[r²SCAN] V12AlAs3 (space group #47): bare plasma frequency ωpl = 2.63 eV, Fermi velocity vF (rms) = 1.74 ×10⁵ m/s, interconnect figure of merit ρλ = 14.4 ×10⁻¹⁶ Ω m², ħω_p,min = 2.48 eV, largest principal value of ωp = 2.85 eV, ρ0λ along the best axis = 13.5 ×10⁻¹⁶ Ω m²
[r²SCAN+U] MnPtTeO6 (space group #163): bulk modulus = 134 GPa
[GGA-PBEsol] KErS2 (space group #166) (remark: not the ground state): atomic volume = 25 Å³/atom; vs experiment: volume = 25.17 Å³/atom (296 K, diffraction)
[r²SCAN] ordered Mg0.5Zn0.5S (space group #122): atomic volume = 21 Å³/atom
[r²SCAN] Ni2Au8Zn (space group C2/m): enthalpy of formation = 0.0 eV per atom
[GGA-PBEsol] K2Ag2SeTe (space group #187): lowest zone-center optical phonon frequency (negative if imaginary) = 39.35 1/cm
[HSE] YFeCoGe2 (space group I-4m2): theoretical Eg = 0.0 eV
[r²SCAN] Sc2Te3 (space group #167): bulk modulus = 52 GPa
[r²SCAN with HSE06 band edges] ordered In1.75Ga0.25O3 (space group #15), indium-on-gallium antisite defect (In_Ga), in the growth that favours it most (remark: Its formation energy is below zero at every Fermi level, so either the crystal takes up this defect in bulk, or a competing phase that would limit it isn't listed): defect formation enthalpy with the Fermi energy at midgap = -0.24 eV
[HSE] BaZnF4 (space group Cmc21): G (polycrystalline average) = 25.6 GPa, tensile modulus (isotropic) = 67.4 GPa, polycrystalline Poisson's ratio ν = 0.315, C11 = 131 GPa, C12 = 42.7 GPa, C13 = 65.8 GPa
[r²SCAN] AlPO4 (space group #82): enthalpy of formation = -2.9 eV per atom; vs experiment: AlPO4 (phase not stated): formation enthalpy = -1733.8 kJ/mol (single crystal, 298 K)
[r²SCAN+rVV10] C14H16N2O6 (space group #14): hull distance = 193 meV atom⁻¹, E_coh per atom = 4.90 eV per atom, mass density = 1.53 g cm⁻³
[r²SCAN] NaAlSe2 (space group #15): enthalpy of formation = -1.2 eV per atom
[r²SCAN] Cu5Ge2S7 (space group #5): average Bader volume of Cu = 13.3 Å^3, average Bader volume of Ge = 13.5 Å^3, average Bader volume of S = 22.8 Å^3
[r²SCAN+U] Co2(PO4)Cl (space group #15): magnetic moment per atom = 0.0 μB/atom
[r²SCAN] CrP (space group Pnma): mass density = 4.94 g cm⁻³, decomposition energy (negative if stable) = -106 meV atom⁻¹, E_coh per atom = 4.01 eV per atom, Fermi-level density of states = 0.21 per eV per atom; vs experiment: density = 5.49 g/cm³ (theoretical density)
[HSE] orthorhombic YF3 (space group Pnma): theoretical Eg = 10.3 eV
[r²SCAN] Mg5CuAu6 (space group #71): G-modulus = 31 GPa, modulus of elasticity = 84 GPa
[GGA-PBEsol] TiNi3Zn2 (space group P4/mmm): density of states N(E) averaged over approximately EF ± 0.2 eV = 0.674 states/eV per atom, intraband plasma frequency ωp (isotropic average) = 4.575 eV, ωp (basal plane) = 4.371 eV, ħω_p,c = 4.957 eV, ρ × λ (directional average) = 9.925 10⁻¹⁶ Ω m², in-plane ρ0 × λ (⊥ c) = 9.356 10⁻¹⁶ Ω m²
[r²SCAN+rVV10] GaPSe4 (space group #14): bulk modulus = 17 GPa
[r²SCAN] RhCuGa2 (space group #67): Vzz at the Rh nucleus = -1.23 ×10²¹ V/m², asymmetry parameter of the electric field gradient at Rh = 0.55, Vzz at the Cu nucleus = 2.42 ×10²¹ V/m², asymmetry parameter of the electric field gradient at Cu = 0.94, modulus of the copper nuclear quadrupole coupling e²Qq/h = 12.9 MHz, highest Cu NQR frequency = 7.31 MHz
[r²SCAN+U shifted to the HSE06 gap] Co3O3(PO4) (space group #160): refractive index perpendicular to the c axis at 589 nm = 2.22, real part of the refractive index for E ∥ c at 589 nm = 2.41
[r²SCAN+U] LuNi0.25Co0.75O3 (space group #62), random alloy: atomic volume = 10 Å³/atom
[r²SCAN+rVV10] Ba3PbBi6Se13 (space group #11): barycentre of the filled part of the Bi 6s band referenced to the valence band edge Ev = -10.34 eV, number of electrons in occupied 6p states per Bi atom = 2.3, number of electrons in occupied 4p states per Se atom = 4.8, barycentre of the filled part of the Se 4p band referenced to the valence band edge Ev = -2.07 eV
[PET-OMat-S (machine-learned potential)] CaAgZnSi2 (space group I-4m2): lowest zone-center optical phonon frequency (negative if imaginary) = 88.54 1/cm
[GGA-PBEsol] Cu2ZnSnS4 (space group Pmn21), -2.4% biaxial strain in the (010) plane: atomic volume = 19 Å³/atom; vs experiment: unstrained Cu2ZnSnS4 (I-4): volume = 20.02 Å³/atom (293 K, diffraction)
[HSE06+BSE] Sr2TeBr2 (space group R-3m), +2.25% uniaxial strain along [0001]: exciton binding energy (lowest direct state) = 0.466 eV, EX (lowest bright state) = 3.465 eV, index of refraction n at a wavelength of 589 nm accounting for electron-hole attraction = 2.197
[PBE0] 2H-AlN, beryllium replacing aluminum neighboring zirconium replacing aluminum (Be_Al–Zr_Al): binding energy Eb for Be_Al⁰ + Zr_Al⁺ ⇌ (Be_Al-Zr_Al)⁺ (positive means attraction) = 0.20 eV, binding energy Eb for Be_Al⁻ + Zr_Al⁺ ⇌ (Be_Al-Zr_Al)⁰ (positive means attraction) = 0.76 eV, binding energy Eb for Be_Al⁻ + Zr_Al⁰ ⇌ (Be_Al-Zr_Al)⁻ (positive means attraction) = 0.34 eV
[r²SCAN] LaIrSn3 (space group I4mm): electronic DOS at the Fermi energy = 0.31 per eV per atom
[r²SCAN+rVV10] TaPtS5 (space group #63): L* (CIELAB colour) = 67, a* value = -4, b* coordinate in CIELAB colour space = -2, CIELAB chroma C* = 4
[HSE] MgFeP4O12 (space group #15): theoretical minimum direct band gap = 4.49 eV
[r²SCAN] Zr4Co3Rh (space group #6): resistivity–mean free path product along the worst axis = 30.2 ×10⁻¹⁶ Ω m², spin polarization P of the electric current = -9 %